Calculations on Se4TeTi (P2/m, #10) with r2SCAN+rVV10 yield a computed least direct gap of 0.29 eV and a computed band gap with spin-orbit coupling of 0.16 eV.
With GGA-PBEsol, we obtain for CoPt3Si8 (Pm-3m, #221) a bulk modulus of 175 GPa.
With MACE-MPA-0 (machine-learned potential), we obtain for GeHg2Te4 (I-4, #82) (biaxially strained by -3% in the (100) plane) an energy relative to the unstrained cell of 5.833 meV/atom and a mean in-plane stress, positive in tension of -0.914 GPa.
With revPBE0, we obtain for BeLiSb (F-43m, #216) a computed band gap of 1.92 eV.
Calculations on Rb3EuF6 (R-3m) with r²SCAN yield a magnetisation of 0.30 T.
With r2SCAN+rVV10, we obtain for HgI6Y2 (P-31m, #162) a mean Bader charge (Y) of 1.97 e, a mean Bader charge (Hg) of -0.01 e and a mean Bader charge (I) of -0.65 e.
Calculations on Fe3GaSi2 (P6/mmm, #191) with BEEF-vdW yield an energy of formation of -0.27 eV/atom.
Calculations on O4RhTa (I41md, #109) with r²SCAN yield a largest longitudinal e of 0.73 C/m², a largest longitudinal d of 2.3 pC/N, a largest shear d of 5.1 pC/N, a size of hydrostatic d of 1.5 pC/N, a largest longitudinal g of 13.0 mV m/N and a largest thickness coupling k2 of 0.8 %.
With r²SCAN, we obtain for AlPd5 (Pnma, #62) a nearest neighbours (Pd–Al) of 2.54 Å and a nearest neighbours (Pd–Pd) of 2.69 Å.
Calculations on FePd3Pt4 (C2/m, #12) with r2SCAN+SOC yield a magnetic anisotropy constant of 3.17 MJ/m³, a magnetic hardness parameter of 3.42, a bound on the energy product of 68 kJ/m³ and a spin magnetisation of 0.58 T.
Calculations on Cu9HfIn2 (R-3m, #166) with r²SCAN yield a volume of 13.9 Å³/atom.
Calculations on BaO11P4 (P21/c, #14) with r²SCAN yield an electron mass (along b) of 0.56 m_e, an electron mass (at 7° from the normal to the ab plane) of 0.60 m_e and an electron mass (at 7° from a) of 0.68 m_e.
Calculations on ScY2Zn6 (P6/mmm, #191) with r²SCAN yield a permittivity at 633 nm (ε1) of -6.7 and a permittivity at 633 nm (ε2) of 12.
With r2SCAN+rVV10, we obtain for BiClTe (P63mc, #186) an energy of formation of -0.72 eV/atom. In experiments on it, the formation enthalpy is -165 kJ/mol (at 298 K, from vapour pressures).
With r²SCAN, we obtain for Ca3Mg4Ga4 (Immm) a unscreened plasma energy of free electrons of 3.91 eV, a least unscreened plasma energy over polarisations of 3.46 eV, a lowest plasmon of 12.13 eV, a sunlight absorbed by an opaque piece of 39 %, a daylight through a 10 nm film of 17 % and a width of hyperbolic range of 0.00 eV.
Calculations on a neutral In-on-Ag antisite (site 1 of 4) in Ag3In2GaSe6 (C2) (24-atom cell) with M05-2X yield a computed widest gap near the Fermi level of 2.750 eV and a computed gap between filled and empty levels of 2.750 eV.
With r²SCAN, we obtain for Al2O3 with a largely disordered Al3Sr metal gate, interfacial oxygen 4.5 nm⁻² (remark: a learned potential made the glass; this method failed its lab check) an effective work function of 3.137 eV.
Calculations on alpha-FeNaO2 (R-3m, #166) with r2SCAN+U yield an energy of formation of -1.80 eV/atom. In the lab, FeNaO2 (R-3m) shows a formation enthalpy of -698 kJ/mol (trigonal, 298 K).
Calculations on a (1 0 0) slab of AuSi2SrZn (I-4m2, #119) (8.5 Å thin film) with GGA-PBEsol yield a work function of 3.70 eV.
Calculations on AlB2N5Sc2 (R3m, #160) with GGA-PBEsol yield a lowest optical phonon at the zone centre (negative if imaginary) of -530.9 cm⁻¹.
Calculations on La3Ni7Ga2 (R-3m) with r²SCAN yield a states at the Fermi level of 0.46 per eV per atom.
Calculations on a (0 0 1) slab of As4CdGeIn2 (I-42m, #121) (outermost layer a half-occupied layer of In, subsurface 2 As, from the bulk band edges) with r2SCAN+rVV10 yield a surface ionization energy of 4.63 eV.
With r²SCAN, we obtain for Y5RhPd2 (Pbam) a nearest neighbours (Y–Rh) of 2.71 Å and a nearest neighbours (Y–Pd) of 2.97 Å.
With r2SCAN+rVV10, we obtain for PtGe2Te2Se2 (C2/m) a hole density of states mass of 0.82 m_e, an effective density of valence states at 300 K of 1.9e+19 per cm³ and a distance to the next valence band of 0.20 eV.
With HSE06+D3(BJ), we obtain for C5H4N2O3S2 (P-1, #2) (P = 1.5 GPa) a computed band gap of 2.93 eV.
With MACE-MPA-0 (machine-learned potential), we obtain for Ba4PPt (P2/m, #10) a volume of 48.9 Å³/atom.
With r²SCAN, we obtain for HfZrSi2 (Amm2) a computed band gap of 0.00 eV.
Calculations on Zn2Sn2Sb3P (C2) with r²SCAN (remark: doubtful: the gap is so narrow that the bands may be inverted) yield a hole mass (harmonic mean over directions) of 0.060 m_e.
With r2SCAN+rVV10, we obtain for I4LiO12Sc (P-1, #2) an electrons per atom (filled shells, Sc 3d) of 1.2, a band centre from the valence band top (filled shells, Sc 3d) of -3.22 eV, an electrons per atom (filled shells, I 5p) of 2.2, a band centre from the valence band top (filled shells, I 5p) of -5.08 eV, an electrons per atom (filled shells, O 2p) of 4.9 and a band centre from the valence band top (filled shells, O 2p) of -2.34 eV.
With HSE, we obtain for AsCdGePSn (P1, #1) a computed least direct gap of 0.87 eV and a computed band gap with spin-orbit coupling of 0.00 eV.
Calculations on C8H12N2O3 (P21, #4) with r2SCAN+rVV10 yield a volume of 8.0 Å³/atom.
Calculations on a Va_Se center in CuGaSSe (I212121, #24) with DD-RSH-CAM yield a transition level above valence band (+2/0) of 0.49 eV and a transition level below conduction band (+2/0) of 1.81 eV.